Calculated properties

1. Mg4TiN4 in P-1, N vacancy, site 2i at 0.34 0.32 0.53: r2SCAN with HSE06 band edges ZPL (e⁻ capture at q = +2) 1.47 eV, dFC (electron capture, initial charge state +2) 0.48 eV, avg. phonon energy (e⁻ capture at q = +2) 52 meV, HR factor S, lower limit (e⁻ capture, charge state +2) 9.2, classical activation energy for non-radiative electron capture by a centre of charge +2 0.51 eV, emission peak energy for radiative electron capture in charge state +2 0.99 eV
2. monoclinic CdCu2GeTeS3 in Cm, Al_Ge center, in the growth that favours it most: r2SCAN with HSE06 band edges defect formation energy at the valence band maximum (q = 0) 1.16 eV, defect formation energy at the valence band maximum (q = -1) 1.21 eV
3. tetragonal Cu2ZrSi2 in I4/mmm: r2SCAN shear modulus 76.7 GPa, elastic modulus (E) 198 GPa, Poisson's ratio 0.29, ρ 6.40 g/cm3, hydrostatic bulk modulus 155 GPa, universal anisotropy index A^U 0.05
4. tetragonal Al8IrY2 in P4/mmm: r2SCAN number of 4d electrons per yttrium atom in filled states 2.7, centroid of the occupied Y 4d PDOS (EF = 0) -2.58 eV, number of 5d electrons per iridium atom in filled states 8.2, centroid of the occupied Ir 5d PDOS (EF = 0) -3.78 eV, number of 3p electrons per aluminum atom in filled states 2.0, centroid of the occupied Al 3p PDOS (EF = 0) -3.46 eV
5. monoclinic EuKSiS4 in P2_1: r2SCAN computed minimum vertical gap between the valence and conduction bands 0.08 eV [measured: band gap 1.72 eV]
6. tetragonal TlFr4Br5 in I4: r2SCAN+rVV10 DOS effective mass md* of the conduction band 3.8 m₀, effective density of states at the conduction band edge at 300 K 1.8e+20 cm^-3, splitting between the lowest and second-lowest conduction bands 0.53 eV, effective mass (holes) 3.1 m₀, DOS effective mass m*_DOS (holes) 7.4 m₀, effective density of states in the valence band at 300 K 5.1e+20 cm^-3
7. (101)-oriented tetragonal Bi4Sr10O3 surface in I4/mmm, outermost layer a half-occupied layer of SrO, subsurface Sr, SrO and Sr: r2SCAN+rVV10 Sr surface-atom displacement along the outward normal, referenced to the slab center 0.19 Å, O surface-atom displacement along the outward normal, referenced to the slab center -0.19 Å
8. GaSb0.3125As0.6875/AlSb0.3125As0.6875 heterostructure, (001) orientation, at the in-plane lattice constant of In0.375Al0.625As: HSE06 with spin–orbit coupling conduction band offset Ec(second layer) − Ec(first layer) 0.366 eV, valence band offset Ev(first layer) − Ev(second layer) 0.473 eV, computed energy gap of the first layer 0.758 eV, computed energy gap of the second layer 1.60 eV